- a-Na$_{2}$O-SiO$_{2}$ (molar ratio 20:80): r²SCAN+rVV10 (remark: a learned potential made the glass) mass per unit volume 2.32 g/cm^3
- dicesium neptunyl tetrachloride in C2/m, monoclinic: r²SCAN+U E$_{f}$ -2.37 eV per atom; vs experiment: formation enthalpy = -2056.1 kJ/mol (298.15 K)
- Sr$_{2}$Au$_{3}$ZnAl$_{4}$ in P$\bar{4}$m2, tetragonal: DFT (r2SCAN) C$_{abs}$/V of a small sphere in water (400–700 nm) 25 μm²/μm³, C$_{abs}$/V of a small sphere in water (700–1350 nm) 5.2 μm²/μm³
- SrMgAgZn in R3m, rhombohedral: DFT (r2SCAN) interband imaginary permittivity ε″ at 3 eV 5.5, interband imaginary permittivity ε″ at 5 eV 2.9
- bismuth scandate in R3c, rhombohedral: DFT (r2SCAN) mean atomic volume 13.8 Å^3/atom; vs experiment: BiScO3 (C2): volume = 13.73 Å³/atom (diffraction)
- Sr(PF6)F in P-1, holes: r²SCAN+SOC (PF/τ)_max (300 K) 11 ×10¹⁰ W/(m K² s), (PF/τ)_max (600 K) 12 ×10¹⁰ W/(m K² s), (PF/τ)_max (900 K) 13 ×10¹⁰ W/(m K² s)
- Ca$_{3}$Ni in Cmcm, orthorhombic: r²SCAN+rVV10 E$_{exf}$ per unit area 60.1 meV/Å², exfoliation energy per atom 282 meV atom⁻¹, monolayer DOS at E$_{F}$ 0.69 per eV per atom, single-layer work function Φ 2.93 eV, monolayer thickness t (top to bottom atomic plane) 4.17 Å
- hafnium diphosphide in Pnma, orthorhombic: HSE06+SOC σ$_{a}$/τ (undoped, 300 K) 110 ×10¹⁸ per Ω m s, σ$_{a}$/τ (undoped, 600 K) 110 ×10¹⁸ per Ω m s, σ$_{a}$/τ (undoped, 900 K) 110 ×10¹⁸ per Ω m s, b-axis electrical conductivity per relaxation time σ/τ of the undoped material at 300 K 78 ×10¹⁸ per Ω m s, b-axis electrical conductivity per relaxation time σ/τ of the undoped material at 600 K 81 ×10¹⁸ per Ω m s, b-axis electrical conductivity per relaxation time σ/τ of the undoped material at 900 K 86 ×10¹⁸ per Ω m s
- VInF$_{3}$ in Pm$\bar{3}$m, cubic: hybrid DFT (HSE06) calculated VBM–CBM gap 2.31 eV
- NiIr$_{2}$O$_{5}$ in Pnnm, orthorhombic: r²SCAN+U E$_{f}$ -0.95 eV per atom
- ditungsten nitride in P6$_{3}$/mmc, hexagonal, (0001) in-plane biaxial strain of +1.6%, no out-of-plane cell relaxation: DFT-PBEsol (remark: without LO-TO splitting) maximum zone-center phonon frequency (no LO-TO splitting) 546 cm-1
- KCd$_{4}$Sb$_{3}$ in R$\bar{3}$m, rhombohedral: r²SCAN+rVV10 density of states at the Fermi energy 0.032 per eV per atom
- NaLi2AgHfS4 in P-42m: DFT (r2SCAN) E$_{f}$ -1.34 eV per atom
- Pd$_{2}$Pt$_{3}$Cu$_{2}$ in C2/m, monoclinic: DFT (r2SCAN) ρλ product along the least favorable axis 13.9 ×10⁻¹⁶ Ω m²
- Ag(111) deposited on Ti-ended TiB$_{2}$(0001): r²SCAN+rVV10 interfacial work of separation 3.36 J/m^2, W$_{adh}$ (upper limit 2 × metal surface energy) 2.48 J/m^2, contact angle 0 degrees, vertical distance across the interface 2.26 Å
- ZnCr$_{2}$PaO$_{8}$ in F222, orthorhombic: r²SCAN+U Curie temperature T$_{C}$ 37 K, T$_{MF}$ 52 K, Curie-Weiss temperature θ$_{CW}$ 28 K, total magnon bandwidth W$_{mag}$ 47 meV, magnon stiffness constant D 53 meV Å², A$_{exch}$ 0.42 pJ/m